Computed values

Task: estimate the r2SCAN result for AlMoV (P3m1).
Answer: bulk elastic modulus 192 GPa

Q: What does r2SCAN+rVV10 give for ordered KI$_{0.25}$Br$_{0.75}$ (Cmmm)?
A: The E_above_hull is 8 meV per atom, the energy of cohesion is 3.10 eV per atom, the D$_{calc}$ is 2.94 g/cc and the formation energy with SOC is -1.894 eV per atom.

Task: estimate the r2SCAN result for Pd$_2$TiZn (Pmmn).
Answer: bulk elastic modulus 171 GPa

Task: estimate the PET-OMAD, Reuss's bound at 300 K, on a structure that the potential relaxed and DFT didn't result for CHf$_2$Sn MAX phase (P6$_3$/mmc).
Answer: bulk elastic modulus 129 GPa
Experiment gives CHf2Sn (P63/mmc) a bulk modulus of 169 GPa (211 MAX phase, hexagonal, powder, 300 K, high-pressure energy-dispersive XRD in DAC).